Simulation summary

Task: estimate the hybrid DFT (HSE06) result for rhombohedral RbBiS2 (No. 166).
Answer: volume 28.7 Å³/atom

Q: What does PBEsol+DMFT at 600 K, paramagnetic give for trigonal LiMnRuCl6 (No. 149) (double counting: following, kelvin: 600)?
A: The gap of the paramagnet by DMFT is 0.7 eV, the paramagnet's largest lasting local moment along one axis by DMFT is 4.8 μB and the largest instantaneous local moment along one axis by DMFT is 4.85 μB.

Q: What does DFT (PBE) give for tetragonal K2LiInSb2 (No. 115)?
A: The magnetic moment is 0.00 μB/atom.

Q: What does r²SCAN+rVV10 give for rock salt scandium antimonide?
A: The bulk modulus is 73 GPa, the shear modulus is 42 GPa and the Young's modulus is 106 GPa.
Measurements on it find a bulk modulus of 58 GPa (powder, synchrotron X-ray diffraction under pressure).

Q: What does DFT (r2SCAN) give for tetragonal AgZn2InSe4 (No. 121)?
A: The Fröhlich coupling α of the electrons is 0.29, the binding of the electrons' large polaron is 7.9 meV, the Fröhlich coupling α of the holes is 0.70, the binding of the holes' large polaron is 19.0 meV, the mean energy of the longitudinal polar phonons is 27 meV and the electronic permittivity behind the polarons is 7.30.

Q: What does DFT (PBEsol) give for tetragonal InSc2N3 (No. 119)?
A: The elastic constant C33 is 166.9 GPa, the elastic constant C44 is 65.03 GPa, the Poisson's ratio (Hill average) is 0.358, the longitudinal speed of sound in a polycrystal is 6.607 km/s, the transverse speed of sound in a polycrystal is 3.109 km/s and the elastic Debye temperature is 426.4 K.

Q: What does PBE0@PBE give for cubic K4I3F (No. 221)?
A: The calculated band gap is 6.04 eV.

Q: What does PBEsol with the coupling to phonons give for CrB-type yttrium monosilicide?
A: The Sommerfeld coefficient γ is 3.06 mJ/(mol K²).

Task: estimate the hybrid DFT (HSE06) result for orthorhombic aluminum oxyfluoride (No. 31).
Answer: calculated band gap 6.48 eV

Task: estimate the DFT (PBEsol) result for GeSiO4 (I-4m2) (on the lattice of SnSiO4).
Answer: lowest optical phonon at the zone centre (negative if imaginary) 164.0 cm⁻¹

Task: estimate the DFT (PBEsol) result for tetragonal BaCu6P2 (No. 123).
Answer: mean linear thermal expansion at 300 K in the full quasi-harmonic approximation by PBEsol 18.5 10⁻⁶/K and share of the other modes' expansion at 300 K that stiffening modes cancel, by PBEsol 0.0 %

Task: estimate the DFT (r2SCAN) result for orthorhombic Cs2ZnF4 (No. 62).
Answer: electronic permittivity 2.21, lowest optical vibration at Γ 25 cm⁻¹ and highest vibration at Γ, with the longitudinal shift 509 cm⁻¹